According to r2SCAN meta-GGA, HgS in P42/mnm has a volume of 27.5 Å³/atom. In experiments on HgS (F-43m), the volume is 25.05 Å³/atom (diffraction).
At the the study of a defect in HSE06 (with r2SCAN's lattice and size correction) level, O vacancy in LiAg3Ge2O6 in P63/mcm shows a defect's donor level by HSE06, below the conduction-band bottom of 0.66 eV and a distance of the anion vacancy's deepest level from a band edge, by HSE06 of 1.02 eV.
At the r2SCAN+rVV10 shifted to the HSE06 gap level, monoclinic RbIn2TaBr8 in P2/m, no. 10 shows a refractive index at long wavelengths of 2.67, an electronic permittivity of 7.12, a refractive index at 589 nm of 1.42, a birefringence at long wavelengths of 1.098, a birefringence at 589 nm of 1.388 and an onset of direct absorption at 1 per μm of 1.07 eV.
At the r2SCAN+rVV10 level, melt-quenched amorphous AsSbSe (atomic ratio As:Sb:Se = 17:13:70) (remark: a learned potential made the glass) shows a harmonic heat capacity (500 K) of 0.293 J/(g K) and a harmonic heat capacity (600 K) of 0.294 J/(g K).
At the r2SCAN meta-GGA level, skutterudite CeOs4P12 (at a temperature of 600 K) shows a cubic forces at classical thermal displacements percent of harmonic of 17, a four phonon percent of heat carrying phonons scattering of 6 and a tunnelling percent of conductivity of 3.
According to r2SCAN+rVV10, rhombohedral NaNpI6 in R-3, no. 148 has a theoretical least direct gap of 0.53 eV and a theoretical band gap with spin-orbit coupling of 0.43 eV.
According to r2SCAN with HSE06 band edges, La-site Mg (Mg(La)) in monoclinic LaTaO4 (optimal growth conditions for forming the defect) (remark: further charges may be stable) has a formation energy with Fermi level in mid gap of 1.01 eV.
According to r2SCAN+rVV10, the (110) surface of LiZn2ScS4 in Pmn21 has a surface energy of 0.51 J/m2.
According to r2SCAN meta-GGA, orthorhombic La2NiSi in Amm2, no. 38 has a nearest neighbours (Ni–Si) of 2.32 Å, a nearest neighbours (La–Ni) of 2.89 Å and a nearest neighbours (La–Si) of 3.00 Å.
At the r2SCAN+rVV10 level, triclinic C17H17ClN2O in P-1, no. 2 shows an energy above hull of 184 meV/atom, a cohesive energy of 4.97 eV/atom and a density of 1.39 g/cm³.
At the r2SCAN meta-GGA level, monoclinic K2Se2O7 in C2/c, no. 15 shows an electrons per atom (filled shells, K 3p) of 6.0, a band centre from the valence band top (filled shells, K 3p) of -10.33 eV, an electrons per atom (filled shells, Se 4p) of 1.5, a band centre from the valence band top (filled shells, Se 4p) of -4.88 eV, an electrons per atom (filled shells, O 2p) of 4.9 and a band centre from the valence band top (filled shells, O 2p) of -1.86 eV.
According to r2SCAN meta-GGA, WCu in Fd-3m has a net moment of 0.00 μB/atom.
According to r2SCAN+rVV10, the Ag(111)/Pd(111) interface, coincidence cell 4 has a work of separation of 3.34 J/m², a shortest distance across of 2.81 Å and a contact potential of -0.575 eV.
According to r2SCAN with HSE06 band edges, a P vacancy (V(P)) in tetragonal Cd2SnGeP4 in I-4, no. 82 has a transition level above valence band (+1/0) of 0.57 eV, a transition level below conduction band (+1/0) of 0.83 eV, a transition level above valence band (0/-1) of 0.85 eV and a transition level below conduction band (0/-1) of 0.55 eV.
According to r2SCAN meta-GGA, Er5Ga3 on 6H-SiC(0001) has an interface energy of 1.08 J/m².
At the r2SCAN meta-GGA level, tetragonal Ru2TiGa in P4/mmm, no. 123 shows a colour CIELAB (L*) of 78, a colour CIELAB (a*) of -3, a colour CIELAB (b*) of -4 and a colour CIELAB (C*) of 5.
According to DFT (PBEsol), the trigonal Pd2TeSe6 (11-20) surface in P-31m, no. 162 (6.7 Å thick) has a surface electron affinity of 4.65 eV.
At the r2SCAN meta-GGA level, rhombohedral MgTi2O4 in R3m, no. 160 shows a volume of 10.9 Å³/atom.
At the r2SCAN+rVV10 and r2SCAN level, FeOCl-type TiNBr shows a hole Frohlich coupling of 1.08, a hole polaron binding of 66 meV and a hole polaron mass of 0.57 m_e.
According to PET-OMat-S (machine-learned potential), SrRh3Sn2 in P6mm has a volume of 21.0 Å³/atom.
According to r2SCAN meta-GGA, trigonal La2PdAu3Sn2 in P3m1, no. 156 has a nearest neighbours (Pd–Sn) of 2.80 Å, a nearest neighbours (Au–Sn) of 2.90 Å and a nearest neighbours (La–Au) of 3.08 Å.
At the r2SCAN with spin–orbit coupling level, rhombohedral Mn3PdO8 in R-3m, no. 166 shows a magnetic anisotropy constant of 0.55 MJ/m³, a magnetic anisotropy energy of 0.15 meV per magnetic atom, a magnetic anisotropy field of 1.7 T, a magnetic hardness parameter of 1.02, a bound on the energy product of 132 kJ/m³ and a spin magnetisation of 0.82 T.
At the r2SCAN meta-GGA level, tetragonal ZrPt6Zn in P4/mmm, no. 123 shows a mean Bader charge (Zr) of 1.96 e, a mean Bader charge (Pt) of -0.45 e and a mean Bader charge (Zn) of 0.77 e.
At the r2SCAN meta-GGA level, the hexagonal Au2InGa2 (10-11) surface in P6_3/mmc, no. 194 (terminated by Ga over InGa) shows a work function of 4.17 eV.
According to r2SCAN meta-GGA, Fe15Ir in Pm-3m has a permittivity at 633 nm (ε1) of -1.4 and a permittivity at 633 nm (ε2) of 20.
At the HSE06 with spin–orbit coupling level, monoclinic Zr2SeS3 in C2/m, no. 12 shows a undoped Seebeck coefficient (600 K) of -209 μV/K and a undoped Seebeck coefficient (900 K) of -206 μV/K.
At the r2SCAN meta-GGA level, tetragonal FrY(BH4)4 in I4_1/a, no. 88 shows a volume of 12.5 Å³/atom.
According to r2SCAN meta-GGA, monoclinic Ca4Cu2Au5 in P2/m, no. 10 has a width of hyperbolic range of 0.00 eV and a mean interband ε2 from 800 to 2500 nm of 25.
According to r2SCAN+U, rhombohedral Sr3PbNiO6 in R-3c, no. 167 (at a temperature of 300 K) has a lattice thermal conductivity (a) of 3.8 W/(m K), a lattice thermal conductivity (b) of 3.8 W/(m K) and a lattice thermal conductivity (c) of 5.7 W/(m K).
At the r2SCAN+rVV10 with HSE06 band edges level, Cu-site Fe (Fe(Cu)) in orthorhombic BaYCuTe2Se in Cmcm, no. 63 (optimal growth conditions for forming the defect) shows a formation energy with Fermi level at valence band top (charge +2) of 0.00 eV, a formation energy with Fermi level at valence band top (charge +1) of -0.01 eV and a formation energy with Fermi level at valence band top (charge 0) of 0.72 eV.
According to r2SCAN with HSE06 band edges, Zr on La's site in La2ZnPtO6 in P21/c (in the growth that favours it most) (remark: further charges may be stable) has a formation energy with Fermi level at valence band top (charge +1) of 0.16 eV, a formation energy with Fermi level at valence band top (charge 0) of 2.70 eV and a formation energy with Fermi level at valence band top (charge -1) of 5.25 eV.
According to r2SCAN meta-GGA, cubic Ni3VS4 in P-43m, no. 215 has a bulk over shear modulus of 2.05, a longitudinal sound speed of 4.63 km/s, a transverse sound speed of 2.52 km/s, a mean sound speed of 2.81 km/s, a Debye temperature of 319 K and a minimum lattice thermal conductivity of 0.78 W/(m K).